First-principles data

CoSi₂TaZr in I4̄m2, no. 119 / r2SCAN meta-GGA / cell volume per atom 15.9 Å^3/atom
Be₂PoTe in I4̄2d, no. 122 / HSE06+D3 / cell volume per atom 22.4 Å^3/atom
BiLi₆O₆Rb in R3̄m, no. 166 / r2SCAN meta-GGA / cell volume per atom 10.8 Å^3/atom
NbO₅P in P4₂, no. 77 / r2SCAN meta-GGA / cell volume per atom 10.6 Å^3/atom; vs measured: NbO5P (P4/n): volume = 11.97 Å³/atom (diffraction)
Co4Ir5 in I4/mmm / r2SCAN meta-GGA / cell volume per atom 13.0 Å^3/atom
theta-Al₁₃Fe₄ in C2/m, no. 12 / AM05 / cell volume per atom 14.0 Å^3/atom
Hg2CrF2 in P4/mbm / r2SCAN+rVV10 / cell volume per atom 18.2 Å^3/atom
Ag₃GaLa₂ in Cm, no. 8 / HSE06 hybrid DFT / cell volume per atom 24.4 Å^3/atom